C2H8BrN (C2/c, monoclinic) by r2SCAN+rVV10 → calculated minimum vertical gap between the valence and conduction bands 5.48 eV
SnCr2F8 (P-1, triclinic) by HSE06 → calculated minimum vertical gap between the valence and conduction bands 3.93 eV
MnAg2Cl4 (I-42m, tetragonal) by HSE06 → calculated minimum vertical gap between the valence and conduction bands 3.66 eV
MnZnO2 (P3m1, trigonal) by HSE06 → calculated minimum vertical gap between the valence and conduction bands 1.74 eV
GaInAg2Se4 (I-4, tetragonal) by r2SCAN+rVV10 → calculated minimum vertical gap between the valence and conduction bands 0.61 eV; vs measured: AgGa0.5In0.5Se2 (alloy, I-42d): band gap 1.4 eV (optical transmission edge)
CuNiSnO4 (Imma) by HSE06 → calculated minimum vertical gap between the valence and conduction bands 2.13 eV, calculated SOC-corrected band gap 2.05 eV
Nb4Ba5O15 (P-3m1, trigonal) by vdW-DF-cx → calculated minimum vertical gap between the valence and conduction bands 2.77 eV; vs measured: smallest direct gap 3.9 eV (powder, diffuse reflectance)
Ga2BAs3 (Cmc2_1, orthorhombic) by HSE06 → calculated minimum vertical gap between the valence and conduction bands 1.52 eV, calculated SOC-corrected band gap 1.42 eV
Sr3AsN (C2/m, monoclinic) by HSE06 → calculated minimum vertical gap between the valence and conduction bands 0.94 eV, calculated SOC-corrected band gap 0.94 eV
PuKGeS3 (P2_1/m, monoclinic) by HSE06 → calculated minimum vertical gap between the valence and conduction bands 1.53 eV
ZnCs3F5 (I4/mcm, tetragonal) by HSE06 → calculated minimum vertical gap between the valence and conduction bands 6.49 eV, calculated SOC-corrected band gap 6.49 eV
ZrCsF5 (P4/mmm, tetragonal) by HSE06 → calculated minimum vertical gap between the valence and conduction bands 8.23 eV, calculated SOC-corrected band gap 8.20 eV
C3H5CdNO2S (P2_12_12_1, orthorhombic) by r2SCAN+rVV10 → calculated minimum vertical gap between the valence and conduction bands 4.09 eV
NaLiMoCl6 (P-31c) by HSE06 → calculated minimum vertical gap between the valence and conduction bands 1.53 eV
ZrK2I6 (R-3, rhombohedral) by HSE06 → calculated minimum vertical gap between the valence and conduction bands 2.72 eV, calculated SOC-corrected band gap 2.41 eV
OsSb2 (Pnnm), on the r2SCAN structure by DD-r2SCANH with spin-orbit coupling → calculated minimum vertical gap between the valence and conduction bands 1.17 eV
BiK3Se3 (P2_13, cubic) by HSE06 → calculated minimum vertical gap between the valence and conduction bands 2.88 eV, calculated SOC-corrected band gap 2.46 eV, calculated E_g^dir (with SOC) 2.47 eV
InLaSe3 (Pnma, orthorhombic) by r2SCAN+rVV10 → calculated minimum vertical gap between the valence and conduction bands 0.94 eV
Ca2Rb3Cl7 (I4/mmm, tetragonal) by HSE06 → calculated minimum vertical gap between the valence and conduction bands 6.50 eV, calculated SOC-corrected band gap 6.33 eV
Li2SnN2 (P-3m1) by HSE06 → calculated minimum vertical gap between the valence and conduction bands 3.44 eV
CsSH (I4/m, tetragonal) by GW (G₀W₀@r2SCAN) → calculated minimum vertical gap between the valence and conduction bands 5.94 eV, Z_VBM 0.78, spectral weight of the quasiparticle peak at the CBM 0.84, calculated SOC-corrected band gap 5.94 eV, calculated E_g^dir (with SOC) 5.94 eV
AuHgF5 (P-1, triclinic) by r2SCAN+rVV10 → calculated minimum vertical gap between the valence and conduction bands 2.29 eV, calculated SOC-corrected band gap 1.69 eV
TaSbO4 (P-1) by HSE06 → calculated minimum vertical gap between the valence and conduction bands 3.76 eV, calculated SOC-corrected band gap 3.66 eV; vs measured: TaSbO4 (phase not stated): band gap 3.7 eV (powder); TaSbO4 (Pna21): band gap 3.7 eV (powder, diffuse reflectance)
K2Se2 (P-62m, hexagonal) by HSE06 → calculated minimum vertical gap between the valence and conduction bands 2.23 eV, calculated SOC-corrected band gap 1.53 eV